DFT results

formula & symmetry & case & experimental value & method & result \\
\hline
CsPbCO3F & P-6m2 & +0.5% biaxial strain in the (0001) plane & - & DFT-HSE06 & computed minimum vertical band gap 5.083 eV; energy difference ΔE with respect to the unstrained lattice 0.250 meV/atom; avg. in-plane stress (+ = tension) 0.438 GPa \\
InGa4As2Sb3 & Imm2 & +2% biaxial strain in the (001) plane, other dimensions held & - & HISS & computed minimum vertical band gap 0.628 eV; energy difference ΔE with respect to the unstrained lattice 9.314 meV/atom; avg. in-plane stress (+ = tension) 2.655 GPa \\
Li2ZnGeSe4 & Pmn21 & - & Li2ZnGeSe4 (Pc): band gap 2.5 eV (powder, diffuse reflectance) & DFT-PBEsol & computed minimum vertical band gap 1.293 eV \\
γ-CuBr & F-43m & at 2 GPa & CuBr (zinc blende, F-43m) at ambient pressure: band gap 3.07 eV (0 K, direct) & DFT-r2SCAN & computed minimum vertical band gap 0.970 eV \\